Calculated properties

According to r²SCAN, Na2TlIrF8 [Cmmm] has a calculated min. direct gap (incl. SOC) of 0.36 eV. According to r2SCAN+U, LaAgMgFeO6 [Pc, #7] has a total magnetic moment per atom of 0.00 μB per atom. At the r²SCAN level, Rh3S8 [R-3, #148] shows an atomic volume of 16.7 Å^3/atom. At the HSEsol level, ScAgCd2 [Fm-3m, #225] (-0.8% (111) biaxial strain) shows a density of electronic states g(E) within roughly 0.2 eV on either side of the Fermi level of 0.361 states/eV per atom, an average Fermi velocity of 6.874 10⁵ m/s, a strain energy per atom of 1.484 meV per atom and a mean biaxial stress (tension positive) of -1.616 GPa. According to r2SCAN+U+rVV10, thallium iron trichloride [C2/c, #15] has an electron DOS mass m_de of 12 m_0, a conduction band effective density of states N_c at 300 K of 1e+21 per cm³, a separation between the lowest conduction band and the next one of the same spin of 0.11 eV, a hole DOS effective mass of 18 m_0, a valence band effective density of states N_v at 300 K of 2e+21 per cm³ and a splitting between the top valence band and the next same-spin band of 0.40 eV. At the HSE06 + spin-orbit coupling level, p-type carriers in copper(I) vanadate [I-42m, #121] shows a Seebeck coefficient (1e+18 cm⁻³ doping, 900 K) of 840 μV K⁻¹, a Seebeck coefficient (1e+19 cm⁻³ doping, 900 K) of 642 μV K⁻¹, a Seebeck coefficient (1e+20 cm⁻³ doping, 900 K) of 444 μV K⁻¹ and a Seebeck coefficient (1e+21 cm⁻³ doping, 900 K) of 248 μV K⁻¹. At the optB88-vdW level, Ni3Sn [P63/mmc] (+1.6% biaxial strain in the (0001) plane) shows an atomic volume of 13.2 Å^3/atom. In the lab, unstrained Ni3Sn (P63/mmc) shows a volume of 12.89 Å³/atom (diffraction). At the r2SCAN+rVV10 level, RbCrGeSe3 [P21/m, #11] shows an abs(C_Q) for Cr of 2.06 MHz, a maximum chromium nuclear quadrupole resonance (NQR) frequency of 1.03 MHz, a germanium electric field gradient (V_zz) of -8.31 ×10²¹ V/m², an asymmetry parameter of the electric field gradient at Ge of 0.17, an abs(C_Q) for Ge of 39.4 MHz and a maximum germanium nuclear quadrupole resonance (NQR) frequency of 6.55 MHz. At the r²SCAN level, IrTeSe2 [P1, #1] shows an elastic constant C24 of 1.9 GPa, an elastic constant C25 of 1.2 GPa, an elastic constant C26 of 10.3 GPa, an elastic constant C34 of -1.5 GPa, an elastic constant C35 of 2.4 GPa and an elastic constant C36 of -2.7 GPa. According to r2SCAN+rVV10, AgAu2SnTe4 [I-42m, #121] has a Drude plasma energy ħΩ_p of 3.05 eV, a root-mean-square Fermi velocity of 5.02 ×10⁵ m/s, a ρλ of 29.0 ×10⁻¹⁶ Ω m², an ω_p,min of 2.92 eV, a largest principal plasma frequency of 3.12 eV and a best-axis ρλ of 27.9 ×10⁻¹⁶ Ω m². According to G0W0 from r2SCAN, with spin-orbit coupling where it matters, averaged at 300 K, over all directions, YCuTeS [P3m1, #156] (start: r²SCAN, carriers: both) has an average electron effective mass (G0W0) of 0.79 m_0 and a ⟨m_h*⟩ (G₀W₀) of 0.33 m_0. At the r2SCAN with HSE06 band edges level, interstitial O in β-Si3N4 [P63/m] (in the growth that favours it most) shows a formation energy E_f of the defect with charge +2 for a Fermi level at the top of the valence band of 5.51 eV, a formation energy E_f of the defect with charge +1 for a Fermi level at the top of the valence band of 5.38 eV, a formation energy E_f of the defect with charge -1 for a Fermi level at the top of the valence band of 7.99 eV and a formation energy E_f of the defect with charge -2 for a Fermi level at the top of the valence band of 10.57 eV. According to r²SCAN, TiNbPt14 [P4/mmm, #123] has a g(E_F) of 0.89 per eV per atom. According to r²SCAN, the CaTi2N3 (101) surface [Immm, #71] has an E_vac − E_F of 2.63 eV. According to r²SCAN, Ba3Zn2NpO9 [P-3m1, #164] has a degree of transport spin polarisation of -100 %. According to r²SCAN, PdSeS [C2/m] has a volume-specific absorption cross-section σ_abs/V of a small sphere in H₂O (400–700 nm) of 14 μm²/μm³ and a volume-specific absorption cross-section σ_abs/V of a small sphere in H₂O (700–1350 nm) of 3.0 μm²/μm³. According to rVV10, orthorhombic perovskite NaOsO3 has an isotropic shear modulus of 86.9 GPa, a tensile modulus (isotropic) of 219 GPa, an aggregate Poisson's ratio of 0.262, an elastic modulus C11 of 269 GPa, an elastic modulus C12 of 72.8 GPa and an elastic modulus C13 of 138 GPa. According to r2SCAN with HSE06 band edges, the O vacancy in baddeleyite-type niobium oxynitride [P21/c, #14] (remark: further charges may be stable) has a charge-state transition level (+/0) referenced to the VBM of 2.33 eV. According to r2SCAN+U, NaSr9V6O25 [P3, #143] has an atomic volume of 15.8 Å^3/atom. At the PBE0 level, substitutional Be on the Ga site neighboring substitutional Be on the Ga site in β-gallium oxide [C2/m, #12] (remark: the host may rearrange around Be_Ga–Be_Ga(+1)) shows a charge-state transition level (+/0) referenced to the VBM of 1.28 eV. At the r²SCAN level, HfMnGa [P63/mmc] shows a Hf 5d partial density of states at the Fermi level per eV per Hf atom of 0.55, a Mn 3d partial density of states at the Fermi level per eV per Mn atom of 0.46, a Ga 4s partial density of states at the Fermi level per eV per Ga atom of 0.007 and a Ga 4p partial density of states at the Fermi level per eV per Ga atom of 0.12. According to r²SCAN, lead diselenite [P21/c, #14] has an atomic volume of 16.1 Å^3/atom. In the lab, it shows a volume of 15.58 Å³/atom (295 K, diffraction). According to r²SCAN, Ga8O5(BO4)(BO3)3 [Cm, #8] has an energy separation between the two highest valence bands of 0.48 eV. At the r²SCAN level, Sr4CdTl3 [I4/mmm, #139] shows a formation energy of -0.48 eV atom⁻¹. According to r2SCAN with HSE06 band edges, substitutional Eu on the Ca site in CaMgGe2O6 [C2/c, #15] has a number of unpaired spins in charge state +1 of 6 and a number of unpaired spins in charge state 0 of 7. At the r²SCAN level, the CaAgF4 (112) surface [I4/mcm, #140] shows a surface formation energy of 0.56 J/m^2. At the r²SCAN level, Ta3S4 [P63/m] shows an atomic volume of 19.2 Å^3/atom. At the r²SCAN level, Sr2MgPt4Al3 [P-4m2, #115] shows a CIE 1976 lightness of 85, a colour parameter a* of -4, a CIE b* of 9 and a metric chroma C*_ab of 10. According to r2SCAN+rVV10 shifted to the HSE06 gap, Rb2CaCdSb2 [Ibam, #72] has a long-wavelength refractive index of 2.72, an ε_∞ of 7.41, an optical constant n at 589 nm of 3.51, a long-wavelength Δn of 0.186, a birefringence at 589 nm of 0.391 and a direct optical absorption onset E_onset at 1 μm⁻¹ of 1.97 eV. According to GGA-PBEsol, ordered Mg0.5Zn0.5O [P-4m2, #115] (+2% (001) biaxial strain) has a frequency of the lowest Γ-point optical mode (negative values denote imaginary frequencies) of 118.1 cm⁻¹, an average lattice thermal conductivity at 300 K of 28.61 W m-1 K-1, a κ_L perpendicular to c at 300 K of 32.41 W m-1 K-1, a lattice thermal conductivity in the c direction at 300 K of 21.02 W m-1 K-1 and an isotropic average of the lattice thermal conductivity tensor at 300 K in the absence of isotopic disorder of 30.43 W m-1 K-1. At the r2SCAN + spin-orbit coupling level, CsYP2Se7 [C2] shows a VB spin splitting of 11 meV, a k-linear spin-splitting coefficient of the valence band of 0.18 eV Å, a spin splitting of the conduction band of 14 meV and a conduction-band spin-splitting coefficient α of 0.32 eV Å. At the r2SCAN+rVV10 level, C12H12ErNaO12 [C2221] shows an average QTAIM charge of Na of 0.91 e, an average QTAIM charge of Er of 2.30 e, an average QTAIM charge of H of 0.36 e, an average QTAIM charge of C of 0.64 e and an average QTAIM charge of O of -1.27 e.